Crystal & Symmetry & System & Method & Remark & Result & lab value \\
\hline
Sr3Al & Cmcm & - & r2SCAN & - & Al magnetic moment 0.12 Bohr magnetons & - \\
Y₃GeC & Cmcm & (100)-oriented surface, 5.5 Å thick & r2SCAN+SOC & doubtful: the cells may differ in a second way, such as a distortion that only some of them made, so their differences needn't come from the stated change & work function 2.66 eV & - \\
C₃H₂₀N₄Se₁₀ & Fmm2 & - & r2SCAN+D3(BJ) & - & average electron effective mass 1.00 m₀ & - \\
Sc₃Ga intermetallic & Immm & - & r2SCAN & - & density of states at the Fermi energy 0.86 per eV per atom & - \\
corundum-type dithallium trioxide & - & - & r2SCAN & - & L* 53; CIE 1976 a* coordinate 0.00; CIELAB b* 0.00; CIE 1976 a,b chroma 0.00 & - \\
non-crystalline SiCaPTiOx (Si:Ca:P:Ti = 72:16:6:6) & - & - & r2SCAN+rVV10 & a learned potential made the glass & harmonic specific heat at 100 K 0.272 J/(g K); harmonic specific heat at 150 K 0.420 J/(g K); harmonic specific heat at 200 K 0.542 J/(g K); harmonic specific heat at 250 K 0.643 J/(g K); harmonic specific heat at 300 K 0.726 J/(g K); harmonic specific heat at 400 K 0.851 J/(g K) & - \\
R-diniobium pentoxide & C2/m & - & r2SCAN & - & shear modulus of elasticity 55.3 GPa; Young's modulus (Y) 149 GPa; negative ratio of transverse to axial strain 0.34; ρ 4.50 g/cm3; bulk modulus of elasticity 155 GPa; universal elastic anisotropy index 1.3 & Nb2O5 (P2/m): shear modulus = 58.5 GPa (polycrystal, 295 K, sonic resonance), Poisson's ratio = 0.32 (polycrystal, 295 K, sonic resonance); Nb2O5 (phase not stated): Young's modulus = 171 GPa (ceramic, 298 K, extrapolated to zero porosity), density = 4.47 g/cm³ \\
SrMg₆Zn₃ intermetallic & P2₁/m & - & r2SCAN & - & shear modulus of elasticity 23.2 GPa; Young's modulus (Y) 58.6 GPa; negative ratio of transverse to axial strain 0.26; ρ 3.21 g/cm3; bulk modulus of elasticity 41.0 GPa; universal elastic anisotropy index 1.3 & - \\
WC-type hafnium monosulfide & P6̄m2 & - & r2SCAN & - & ⟨σ_abs⟩/V over the 400–700 nm band for a small sphere in H₂O 11.4 μm² per μm³ & - \\
Pd₂Pt₄Cu intermetallic & C2/m & - & r2SCAN & - & Vzz(Pd) 1.33 ×10²¹ V/m²; magnitude of CQ(Pd) 21.2 MHz; highest zero-field quadrupole resonance frequency of the Pd nuclei 6.35 MHz; Vzz(Cu) 0.77 ×10²¹ V/m²; (Vxx − Vyy)/Vzz at the Cu site 0.37 & - \\
Ti3Sn & Cmcm & - & r2SCAN & - & phonon free energy Fph(50 K) 33 meV atom⁻¹; phonon free energy Fph(100 K) 30 meV atom⁻¹; phonon free energy Fph(200 K) 14 meV atom⁻¹; phonon free energy Fph(298 K) -13 meV atom⁻¹; phonon free energy Fph(600 K) -138 meV atom⁻¹; phonon free energy Fph(1000 K) -364 meV atom⁻¹ & - \\
ε-indium(II) selenide & - & Cu_In center (site 2 of 2), 1 in every 16 substituted & DSH & - & computed largest spacing between adjacent energy levels near the Fermi level 0.663 eV; computed HOMO-LUMO gap 0.589 eV & undoped InSe (P-6m2): band gap = 1.31 eV (4 K, near-band-edge photoluminescence peak) \\
Ca₈Ir₂Ag intermetallic & Cm & 193Ir Mössbauer spectrum & r2SCAN & - & Ir isomer shift δ (vs. Ir metal) 2.30 mm/s & - \\
Al5C3N & P63/mmc & at 300 K & r2SCAN & - & median mean free path of heat-carrying phonons 29 nm; v_median of heat-carrying phonons 5.4 km/s; median τph (heat carriers) 5.6 ps & - \\
ordered W₀.₅Mo₀.₅O₂ & Cmmm & temperature: 300 & r2SCAN+U & without scattering by spins & lattice thermal conductivity along the most conductive direction at 300 K (BTE, r2SCAN+U) 67.11 W/m-K; r2SCAN+U BTE mean phonon thermal conductivity at 300 K neglecting phonon-isotope scattering 41.36 W/m-K; κL along a at 300 K (BTE, r2SCAN+U) 27.67 W/m-K; lattice contribution to the thermal conductivity along b at 300 K (Peierls–Boltzmann equation, r2SCAN with a Hubbard U correction) 25.46 W/m-K; c-axis lattice thermal conductivity at 300 K from the Boltzmann transport equation with r2SCAN+U 67.11 W/m-K & - \\
Ba₂PuO₂(PO₄)₂ & C2/m & - & r2SCAN & - & absolute local spin moment on Pu including SOC 1.55 Bohr magnetons; net spin moment with SOC 1.92 μB per formula unit & - \\